DFT results

Formula  Space group  Method  Result  measured
MnTlAs  P4/nmm  r2SCAN  G-modulus 9 GPa; Young's modulus E 24 GPa  -
Sr2LaF8  Immm  r2SCAN  G-modulus 35.2 GPa; Young's modulus E 91.2 GPa; transverse contraction ratio 0.30; crystallographic density Dx 5.06 g/cm3; hydrostatic bulk modulus 73.7 GPa; Ranganathan–Ostoja-Starzewski anisotropy index 0.97  -
B6Nb5Ni2Tc  Cm  r2SCAN  G-modulus 175 GPa; Young's modulus E 434 GPa  -
Rh2Si2Yb  I4/mmm  r2SCAN  G-modulus 89.8 GPa; Young's modulus E 224 GPa; transverse contraction ratio 0.25; crystallographic density Dx 8.90 g/cm3; hydrostatic bulk modulus 147 GPa; Ranganathan–Ostoja-Starzewski anisotropy index 0.21  bulk modulus = 189 GPa (300 K)
C2Ge2Ta3Ti  P3m1  r2SCAN  G-modulus 89.6 GPa; Young's modulus E 235 GPa; transverse contraction ratio 0.31; crystallographic density Dx 11.3 g/cm3; hydrostatic bulk modulus 205 GPa; Ranganathan–Ostoja-Starzewski anisotropy index 1.6  -
Co5Mo6Si7  C2/m  r2SCAN  G-modulus 160.7 GPa; Young's modulus E 402 GPa  -
InNZr3  Cmcm  r2SCAN  G-modulus 78.6 GPa; Young's modulus E 197 GPa; transverse contraction ratio 0.26; crystallographic density Dx 7.21 g/cm3; hydrostatic bulk modulus 132 GPa; Ranganathan–Ostoja-Starzewski anisotropy index 0.34  -
Ba2MgZn5  P1  r2SCAN  G-modulus 13.2 GPa; Young's modulus E 35.0 GPa; transverse contraction ratio 0.32; crystallographic density Dx 5.18 g/cm3; hydrostatic bulk modulus 31.7 GPa; Ranganathan–Ostoja-Starzewski anisotropy index 2.0  -
Sm3O4F  R-3m  r2SCAN  G-modulus 55 GPa; Young's modulus E 147 GPa  -
Ba5(AsO4)3Cl  P63/m  r2SCAN  G-modulus 29.7 GPa; Young's modulus E 76.5 GPa; transverse contraction ratio 0.29; crystallographic density Dx 5.02 g/cm3; hydrostatic bulk modulus 59.5 GPa; Ranganathan–Ostoja-Starzewski anisotropy index 0.07  -
FeGaMn2O6  P1  r2SCAN+U  G-modulus 72.7 GPa; Young's modulus E 193 GPa; transverse contraction ratio 0.33; crystallographic density Dx 5.43 g/cm3; hydrostatic bulk modulus 185 GPa; Ranganathan–Ostoja-Starzewski anisotropy index 0.52  -
LaO4Pa  R-3m  r2SCAN  G-modulus 80 GPa; Young's modulus E 210 GPa  -
CuLaNi2  R-3m  r2SCAN  G-modulus 32.5 GPa; Young's modulus E 89.1 GPa; transverse contraction ratio 0.37; crystallographic density Dx 8.55 g/cm3; hydrostatic bulk modulus 114 GPa; Ranganathan–Ostoja-Starzewski anisotropy index 0.47  -
wolframite-type MgWO4  P2/c  r2SCAN+U  G-modulus 70 GPa; Young's modulus E 182 GPa  -
Au2Mg5Pd  Pbam  r2SCAN  G-modulus 25.5 GPa; Young's modulus E 68.7 GPa; transverse contraction ratio 0.35; crystallographic density Dx 7.23 g/cm3; hydrostatic bulk modulus 74.8 GPa; Ranganathan–Ostoja-Starzewski anisotropy index 2.6  -
Ni2Sc5Si  I4/mcm  r2SCAN  G-modulus 29.5 GPa; Young's modulus E 79.6 GPa; transverse contraction ratio 0.35; crystallographic density Dx 4.15 g/cm3; hydrostatic bulk modulus 87.7 GPa; Ranganathan–Ostoja-Starzewski anisotropy index 0.93  -
Al8Ni4Sc  I4/mmm  r2SCAN  G-modulus 93.3 GPa; Young's modulus E 229 GPa; transverse contraction ratio 0.23; crystallographic density Dx 4.60 g/cm3; hydrostatic bulk modulus 139 GPa; Ranganathan–Ostoja-Starzewski anisotropy index 0.17  -
O9Sr3Te2  P63/mmc  r2SCAN  G-modulus 32.3 GPa; Young's modulus E 85.4 GPa; transverse contraction ratio 0.32; crystallographic density Dx 5.67 g/cm3; hydrostatic bulk modulus 80.3 GPa; Ranganathan–Ostoja-Starzewski anisotropy index 2.6  -
V7Zn  R-3m  r2SCAN  G-modulus 54.3 GPa; Young's modulus E 144 GPa; transverse contraction ratio 0.32; crystallographic density Dx 6.55 g/cm3; hydrostatic bulk modulus 134 GPa; Ranganathan–Ostoja-Starzewski anisotropy index 0.18  -
Al3CuTi2  R-3m  r2SCAN  G-modulus 93 GPa; Young's modulus E 225 GPa  -
CsLuO8W2  P-3m1  r2SCAN  G-modulus 17 GPa; Young's modulus E 41 GPa  -
Cu3PtY2  Pmm2  r2SCAN  G-modulus 20.6 GPa; Young's modulus E 57.7 GPa; transverse contraction ratio 0.40; crystallographic density Dx 8.32 g/cm3; hydrostatic bulk modulus 94.3 GPa; Ranganathan–Ostoja-Starzewski anisotropy index 1.2  -
Ge2As2S7  P21/c  r2SCAN  G-modulus 6 GPa; Young's modulus E 15 GPa  -
Ag7Sc  Fm-3m  r2SCAN  G-modulus 35.1 GPa; Young's modulus E 94.0 GPa; transverse contraction ratio 0.34; crystallographic density Dx 9.33 g/cm3; hydrostatic bulk modulus 97.8 GPa; Ranganathan–Ostoja-Starzewski anisotropy index 1.3  -
CuTe8V4  F-43m  r2SCAN+rVV10  G-modulus 25.6 GPa; Young's modulus E 66.6 GPa; transverse contraction ratio 0.30; crystallographic density Dx 6.59 g/cm3; hydrostatic bulk modulus 55.4 GPa; Ranganathan–Ostoja-Starzewski anisotropy index 0.00  -
La6AsP3Se2  C2/m  r2SCAN+rVV10  G-modulus 45.1 GPa; Young's modulus E 113 GPa; transverse contraction ratio 0.26; crystallographic density Dx 5.72 g/cm3; hydrostatic bulk modulus 77.1 GPa; Ranganathan–Ostoja-Starzewski anisotropy index 1.1  -
AlCuScZn  F-43m  r2SCAN  G-modulus 56.0 GPa; Young's modulus E 143 GPa; transverse contraction ratio 0.28; crystallographic density Dx 5.47 g/cm3; hydrostatic bulk modulus 107 GPa; Ranganathan–Ostoja-Starzewski anisotropy index 0.99  -
Sc4SeTe2  R-3m  PBEsol  G-modulus 36 GPa; Young's modulus E 92 GPa  -
ZnCr2GeO6  R3  r2SCAN+U  G-modulus 103 GPa; Young's modulus E 267 GPa; transverse contraction ratio 0.30; crystallographic density Dx 5.72 g/cm3; hydrostatic bulk modulus 217 GPa; Ranganathan–Ostoja-Starzewski anisotropy index 0.05  -
cubic F3NiRb  Pm-3m  r2SCAN+U  G-modulus 47.4 GPa; Young's modulus E 120 GPa; transverse contraction ratio 0.26; crystallographic density Dx 4.92 g/cm3; hydrostatic bulk modulus 84.7 GPa; Ranganathan–Ostoja-Starzewski anisotropy index 0.02  F3NiRb (6H, P63/mmc): density = 4.742 g/cm³ (single crystal, X-ray density, X-ray diffraction)
Co2Mn5  R-3m  r2SCAN  G-modulus 55 GPa  -
Ba2Au6GeSi  C2/m  r2SCAN  G-modulus 17.4 GPa; Young's modulus E 48.1 GPa; transverse contraction ratio 0.38; crystallographic density Dx 10.8 g/cm3; hydrostatic bulk modulus 69.4 GPa; Ranganathan–Ostoja-Starzewski anisotropy index 2.0  -